| Crystal | Symmetry | System | Theory | Remark | Result | experiment |
|---|---|---|---|---|---|---|
| Y₂Pt₆Ge | P3̄m1 | - | r2SCAN meta-GGA | - | nearest neighbours (Pt–Ge) 2.47 Å; nearest neighbours (Y–Pt) 2.95 Å | - |
| Ga₄Sb₂O₉ | Pbam | - | r2SCAN meta-GGA | - | volume 13 Å³/atom | - |
| C₃₆H₃₄N₂NiO₆ | P1̄ | - | r2SCAN+rVV10 | - | field gradient Vzz (N) -6.98 ×10²¹ V/m²; field gradient's asymmetry (N) 0.10; quadrupole coupling size (N) 3.45 MHz; highest NQR line (N) 2.67 MHz; field gradient Vzz (Ni) 3.48 ×10²¹ V/m²; field gradient's asymmetry (Ni) 0.83 | - |
| Ba₂NiTeO₆ | R3̄m | (101̄4) slab, outermost layer a half layer of Ba, subsurface O, from the bulk band edges | HSE06 hybrid DFT | - | surface electron affinity 1.0 eV | - |
| K3SbS4 | Cmc21 | - | r2SCAN0 | - | volume 29 Å³/atom | volume = 29.12 Å³/atom (diffraction) |
| K₇Na₃Zn₄Ge₄S₁₇ | P4̄3m | - | HSE06 hybrid DFT | - | computed least direct gap 3.32 eV; density 2.63 g/cm³; energy above competing phases 24 meV/atom | - |
| Ti₄Cu₂AlPt₃ | Amm2 | - | SOGGA11 | doubtful: it includes the strain energy of another functional's geometry | energy of mixing from Ti2CuAl2 and Ti2CuPt2 in the I4mm structure -51.04 meV/atom | - |
| Rb₂AgRhCl₆ | Fm3̄m | - | r2SCAN+rVV10 shifted to the HSE06 gap | - | direct absorption at 589 nm 0.00 per μm; efficiency of an ideal solar cell 0.5 μm thick by direct absorption 4.4 % | - |
| Ba₂CaTe₂ | P4/mbm | - | r2SCAN+rVV10 | - | interband ε2 (3 eV) 3.0; interband ε2 (5 eV) 9.8 | - |
| AcCdBiO | P4/nmm | - | r2SCAN+rVV10 | - | electrons per atom (filled shells, Bi 6s) 1.7; band centre from the valence band top (filled shells, Bi 6s) -11.15 eV; electrons per atom (filled shells, Bi 6p) 4.1; band centre from the valence band top (filled shells, Bi 6p) -2.43 eV; electrons per atom (filled shells, O 2p) 4.6; band centre from the valence band top (filled shells, O 2p) -4.16 eV | - |
| Ga₂AsSe₄ | P4/nnc | - | r2SCAN+rVV10 | - | electron mass (in the ab plane) 0.46 m_e; electron mass (along c) 0.38 m_e | - |
| Rb₂TiCl₄Br₂ | I4/mmm | - | GW (G0W0@r2SCAN) | - | computed band gap 4.5 eV | - |
| CaC2-type barium dioxide | - | gap: own, wavelength: 589, thickness: 500 | r2SCAN with independent particles and r2SCANh's gap, where absorption reaches 1 per μm | 1.56 eV above the gap | photon energy at which absorption reaches 1 per μm 5.06 eV | - |
| AgZnInTe₃ | Cm | - | HSE06 hybrid DFT | - | computed least direct gap 1.01 eV | - |
| LaNiSb₂ | I4/mmm | - | r2SCAN meta-GGA | - | electrons per atom (filled shells, La 5d) 2.2; band centre from the Fermi level (filled shells, La 5d) -2.68 eV; electrons per atom (filled shells, La 4f) 0.2; band centre from the Fermi level (filled shells, La 4f) -1.62 eV; electrons per atom (filled shells, Ni 3d) 9.0; band centre from the Fermi level (filled shells, Ni 3d) -1.70 eV | - |
| Fr₂KInCl₆ | Fm3̄m | - | r2SCAN+rVV10 | - | mean Bader basin volume (Fr) 44.6 Å³; mean Bader basin volume (K) 19.0 Å³; mean Bader basin volume (In) 13.2 Å³; mean Bader basin volume (Cl) 33.8 Å³ | - |
| KCu₂HfBr₈ | P1̄ | - | r2SCAN+rVV10 | - | energy above hull 47 meV/atom; cohesive energy 3.45 eV/atom; density 4.55 g/cm³; formation energy with spin-orbit coupling -1.133 eV/atom | - |
| BaDy₂CuO₅ | Pnma | - | r2SCAN meta-GGA | - | hole mass (along a) 9.8 m_e; hole mass (along b) 16 m_e; hole mass (along c) 35 m_e | - |
| TaW₃ | Cmcm | - | r2SCAN meta-GGA | - | mean phonon frequency (Ta) 166 cm-1; mean phonon frequency (W) 161 cm-1 | - |
| RbSn₃Sb₃ | Pnma | - | HSE06 hybrid DFT | - | computed band gap 0.9 eV | - |
| B2 MnPd | Pm-3m | - | DFT (PBEsol) | not the ground state | net magnetic moment 2.2 μB/atom | - |
| KGeIO6 | P312 | - | r2SCAN meta-GGA | - | bulk modulus 64 GPa | - |
| TiRh₆Al₅ | Cmmm | - | optPBE-vdW | - | formation energy -1.0 eV/atom | - |
| KGdO₂ | R3̄m | - | PBEsol ΔSCF, scaled to measurement | - | estimated energy of Ce³⁺'s lowest 4f-5d absorption 2.49 eV | - |